DFT results

crystal, space group, system, method, remark, result, observed
ordered Zr0.25Ti0.75H, No. 47, -, DFT-r2SCAN, -, net spin moment 0.00 μB/atom, -
body-centered cubic tantalum, -, -, DFT-PBEsol, -, volume per atom 17.7 Å3/atom, volume 18.06 Å³/atom (diffraction)
rhodium, -, at 10 GPa, DFT-r2SCAN, -, calculated VBM–CBM gap 0.00 eV, "Rh (Fm-3m) at ambient pressure: band gap 0 eV (a metal, no gap)"
cobalt niobium oxide (Co3NbO6), No. 146, -, r2SCAN+U, -, ρ_calc 5.89 g cm⁻³; formation energy with respect to competing phases 67 meV atom⁻¹, -
scheelite-type BaWO4, I41/a, -, DFT-HSE06, -, calculated lowest direct bandgap 6.39 eV; calculated E_gap with SO coupling 6.29 eV, -
cobalt(II) fluoride, No. 122, start: HSE06, spin-polarised G₀W₀@HSE06 (with PBE+U's spin-orbit coupling added), -, "HSE06+G0W0 band gap with spin-orbit coupling 7.25 eV; splitting between majority- and minority-spin CBMs (HSE06-based G0W0, SOC included) 0.00 eV; offset of the lowest unoccupied d level above the conduction band edge from HSE06-based G₀W₀ including spin-orbit coupling 2.22 eV", -
calcium niobium oxide (CaNb2O4), No. 57, -, DFT-r2SCAN, -, ρ_calc 5.47 g cm⁻³; formation energy with respect to competing phases 17 meV atom⁻¹; energy of cohesion 6.67 eV per atom, -
thallium silver copper iodide (Tl2AgCuI4), No. 121, -, r2SCAN+rVV10, -, ΔE_f -0.47 eV per atom, -
gallium fluoride, No. 148, -, DFT-r2SCAN, -, r2SCAN high-frequency relative permittivity 2.07, -
manganese rhodium sulfide (MnRh2S4), No. 227, -, DFT-r2SCAN, -, ρ_calc 5.15 g cm⁻³; formation energy with respect to competing phases -6 meV atom⁻¹; energy of cohesion 4.48 eV per atom, -
Dy4Ge3Se3S9, No. 161, -, DFT-r2SCAN, -, ρ_calc 5.49 g cm⁻³; formation energy with respect to competing phases 42 meV atom⁻¹, -
B1 zirconium nitride, -, -, DFT-r2SCAN, -, ρ(300 K) 14.7 micro-ohm cm, resistivity 13.6 μΩ cm (cubic (A1))
Tl3(SeO3)(OH), No. 160, -, DFT-r2SCAN, -, ρ_calc 6.96 g cm⁻³; formation energy with respect to competing phases 27 meV atom⁻¹; energy of cohesion 3.37 eV per atom, -
tetragonal copper(I) iodide, -, -, r2SCAN with spin-orbit coupling, -, bandgap computed using r2SCAN with SOC 1.82 eV, "CuI (zincblende, F-43m): band gap 3.1 eV"
ScSbSeTe2, -, "isolated sheet, two layers, parallel, Te over Se", vdW-DF2, doubtful: the smearing may have much effect on the result, calculated VBM–CBM gap 0.17 eV, -
nickel iron fluoride (NiFeF5), No. 2, -, DFT-r2SCAN, -, maximum on-site magnetic moment 3.91 μB; J_s 0.44 T; E(lowest non-FM order) − E(FM) -82 meV per magnetic atom, -